Simulation summary

r2SCAN+rVV10 gives C8H8ClNO2 (space group P2_1, monoclinic) a Bader partial charge averaged over C sites of 0.33 e, a Bader partial charge averaged over H sites of 0.17 e, a Bader partial charge averaged over O sites of -1.20 e, a Bader partial charge averaged over N sites of -1.28 e and a Bader partial charge averaged over Cl sites of -0.26 e.
As measured, MgCO3 (R-3c) has a shear modulus of 68 GPa (Voigt-Reuss-Hill average of ultrasonic constants), a Young's modulus of 169.7 GPa (magnesite), a Poisson's ratio of 0.25, a C11 of 259 GPa (ultrasonic), a C12 of 75.6 GPa (magnesite) and a C13 of 58.8 GPa (magnesite). revTPSS gives magnesite (magnesium carbonate) a G_iso of 67.6 GPa, an E (polycrystalline average) of 168 GPa, an orientation-averaged Poisson's ratio of 0.245, an elastic constant C11 of 254 GPa, an elastic constant C12 of 72.2 GPa and an elastic constant C13 of 56.6 GPa.
r2SCAN with spin–orbit coupling predicts that ordered Mg0.5Hg0.5S (space group P-4m2, tetragonal) has an a-axis electrical conductivity per relaxation time σ/τ of the undoped material at 900 K of 0.00069 ×10¹⁸ per Ω m s and a σcc/τ at zero doping and T = 900 K of 0.00057 ×10¹⁸ per Ω m s.
DFT-r2SCAN gives Al20Ti2Ca (space group Fd-3m, cubic) an absorptive part of the interband relative permittivity at 3 eV of 17 and an absorptive part of the interband relative permittivity at 5 eV of 6.6.
DFT-HSE06 gives EuRbSiS4 (space group P2_12_12_1, orthorhombic) a calculated Eg^dir of 1.04 eV.
DFT-HSE06 predicts that SrK4Cl6 (space group R-3c, rhombohedral) has a calculated E_gap of 6.45 eV.
r2SCAN+rVV10 gives PuFeKS3 (space group P2_1/m, monoclinic) a ΔE_hull of 42 meV per atom, a cohesive energy per atom of 4.60 eV atom⁻¹, a density ρ of 4.74 g/cm^3 and a formation enthalpy with spin-orbit coupling of -1.462 eV atom⁻¹.
r2SCAN with HSE06 band edges predicts that the ZrH/α-Ga2O3 (0001) contact (remark: this method failed its lab check) has a ΦBn of 0.10 eV and a ΦBp of 4.52 eV.
DFT-r2SCAN gives BeTaB (space group P6_3/mmc, hexagonal) a calculated E_gap of 0.00 eV.
DFT-HSE06 predicts that Ag3AuCd2O8 (space group P-1) has a calculated E_gap of 2.20 eV.
DFT-r2SCAN gives Y2Fe2RhIr2B4 (space group Fmmm) an electronic density of states N(EF) with SO coupling of 0.50 per eV per atom and a SOC-corrected cohesive energy of 6.05 eV atom⁻¹.
r2SCAN+rVV10 predicts that C15H13FO2 (space group P-1, triclinic) has a cell volume per atom of 8.9 Å³ per atom.